First-principles data

Task: estimate the r2SCAN meta-GGA result for a slab model of the (001) surface of tantalum carbide (~11 Å thick, outermost Ta replaced by Hf).
Answer: density of states within about 0.2 eV of the Fermi level 0.292 states/eV per atom

Q: What does r2SCAN+rVV10 give for MoOF3 (P42/mnm)?
A: The density is 4.38 g/cm³, the energy above competing phases is 99 meV/atom, the cohesive energy is 4.81 eV/atom and the states at Fermi level is 0.60 per eV per atom.

Task: estimate the r2SCAN meta-GGA result for PbHgO2 (lead mercury oxide) (R-3m, no. 166) (constrained to the BaHgO2 lattice).
Answer: calculated band gap 1.77 eV

Q: What does derived from perturbation theory for the dielectric response (r2SCAN) give for Pb4HgTe5 (lead mercury telluride) (P3m1, no. 156)?
A: The largest principal refractive index is 4.38 and the mean Born charge of Pb is 4.45 e.

Q: What does r2SCAN+rVV10 give for KMgInSb2 (potassium magnesium indium antimonide) (I-4m2, no. 119)?
A: The volume is 31.9 Å³ per atom.

Task: estimate the r2SCAN meta-GGA result for Ba2CuRhN2 (barium copper rhodium nitride) (C2/c, no. 15).
Answer: density 5.76 g/cm³, cohesive energy 4.26 eV/atom and states at Fermi level 0.359 per eV per atom

Task: estimate the r2SCAN meta-GGA result for LiCo5 (C2/m).
Answer: density 7.66 g/cm³, energy above competing phases 63 meV/atom, cohesive energy 4.14 eV/atom and states at Fermi level 0.68 per eV per atom

Task: estimate the PET-OMat, on slabs that it relaxed and DFT didn't result for NbGeSb (P4/nmm, no. 129).
Answer: mean surface energy of the equilibrium shape, from slabs that a learned potential alone relaxed 1.07 J/m², share of the equilibrium shape on its main form of face, from slabs that a learned potential alone relaxed 34 %, flatness of the equilibrium shape, from slabs that a learned potential alone relaxed 1.53, elongation of the equilibrium shape, from slabs that a learned potential alone relaxed 1 and sphericity of the equilibrium shape, from slabs that a learned potential alone relaxed 0.91

Q: What does r2SCAN meta-GGA give for Pr2AlCrO6 (R-3)?
A: The shear modulus is 103 GPa and the Young's modulus is 263 GPa.

Task: estimate the r2SCAN meta-GGA result for the Pt-Cu-Al compound PtCu4Al2 (C2/m, no. 12).
Answer: density 9.40 g/cm³, energy above competing phases 35 meV/atom, cohesive energy 4.47 eV/atom and states at Fermi level 0.24 per eV per atom

Task: estimate the DFT (PBE) result for InBN2 (P-4m2, no. 115).
Answer: formation energy 0.06 eV per atom

Q: What does PBEsol with the coupling to phonons give for LaTc4Si2 (lanthanum technetium silicide) (Cmmm, no. 65)?
A: The Sommerfeld coefficient γ is 23.05 mJ/(mol K²).

Task: estimate the r2SCAN meta-GGA result for Cs2CuSb (cesium copper antimonide) (C2/m, no. 12).
Answer: density 4.45 g/cm³, energy above competing phases 61 meV/atom and cohesive energy 2.33 eV/atom

Q: What does DFT (PBE) give for Ti2Ta7Ir11 (P4/mmm)?
A: The density is 18.37 g/cm³, the energy above competing phases is 40 meV/atom, the cohesive energy is 8.03 eV/atom and the states at Fermi level is 0.82 per eV per atom.

Task: estimate the PET-OMat-S (machine-learned potential) result for ThSi (P63/mmc).
Answer: lowest optical phonon at the zone centre (negative if imaginary) 61.58 cm⁻¹

Task: estimate the r2SCAN, averaged at 300 K result for AgAuBr2 (silver gold bromide) (Pccm, no. 49).
Answer: mean hole mass 0.48 mₑ

Task: estimate the r2SCAN+rVV10 result for Cs7Sr17I39 (cesium strontium iodide) (P1, no. 1).
Answer: formation energy -1.88 eV per atom

Task: estimate the DFT (PBEsol) result for ErInTe2 (erbium indium telluride) (R-3m, no. 166) (compare: elements) (remark: 4f levels left out).
Answer: band gap in PBEsol 0.00 eV

Task: estimate the r2SCANh result for ilmenite-type NaNbO3 (R-3).
Answer: net magnetic moment 0.00 μB per atom

Q: What does r2SCAN meta-GGA give for gamma-Sr2GeSe4?
A: The net magnetic moment is 0.00 μB per atom.

Q: What does r2SCAN meta-GGA give for Ba2CrNpO6 (barium chromium neptunium oxide) (P4/mbm, no. 127)?
A: The density is 7.64 g/cm³ and the cohesive energy is 5.96 eV/atom.

Q: What does r2SCAN, of the electrons alone give for K2Pd3Te4 (R-3m)?
A: The refractive index is 2.860 and the birefringence is 0.129.

Q: What does DFT (PBEsol) give for Li8TeS3 (Pm-3m)?
A: The bulk modulus is 37 GPa.

Task: estimate the rVV10 result for Sn2GeZnO4 (Pm, no. 6).
Answer: volume 17.5 Å³ per atom

When Cu2ZnGeSe4 (I-4) is measured, the band gap is 1.38 eV (powder, diffuse reflectance).
Task: estimate the HSE06 hybrid DFT result for Cu2ZnGeSe4 (I-4).
Answer: calculated band gap 1.09 eV

Q: What does DFT (PBEsol) give for Hf3ScN4 (hafnium scandium nitride) (Pm-3m, no. 221)?
A: The volume is 11.2 Å³ per atom.

Task: estimate the r2SCAN meta-GGA result for the Ti-Ta-Mo compound TiTaMo2 (Fm-3m, no. 225).
Answer: density of states within about 0.2 eV of the Fermi level 1.181 states/eV per atom, mean Fermi velocity 4.997 10⁵ m/s, Drude plasma energy (mean over directions) 7.835 eV and resistivity times mean free path, ρλ (mean over directions) 5.000 10⁻¹⁶ Ω m²

Task: estimate the r2SCAN meta-GGA result for praseodymium oxyselenide (Amm2, no. 38) (remark: without LO-TO splitting).
Answer: highest zone-center phonon frequency 494 cm⁻¹

Task: estimate the PBE+D3(BJ) result for a nanosheet of HfSeTe (P3m1, no. 156) (1-layer-thick film).
Answer: cleavage energy 0.46 J/m²

Experimentally, TaN (hexagonal, P-62m) has a cohesive energy of 7.8 eV per atom (atomization enthalpy at 298 K, thermochemical cycle). Experimentally, TaN (ε, hexagonal, P-62m) has a density of 14.3 g/cm³.
Task: estimate the r2SCAN meta-GGA result for TaN (P63/mmc).
Answer: density 15.28 g/cm³, energy above competing phases 112 meV/atom, cohesive energy 7.62 eV/atom and states at Fermi level 0.14 per eV per atom

Task: estimate the r2SCAN+rVV10 result for Ca5Au4Te3 (calcium gold telluride) (P-3m1, no. 164).
Answer: density 6.86 g/cm³, energy above competing phases 49 meV/atom, cohesive energy 4.10 eV/atom and states at Fermi level 0.17 per eV per atom

Task: estimate the DFT (PBE) result for PZT 50/50 (P4mm, no. 99) (-2.4% (100) biaxial strain).
Answer: hole mass (harmonic mean over directions) 0.513 m_e, energy relative to the unstrained cell 8.046 meV/atom and mean in-plane stress, positive in tension -3.734 GPa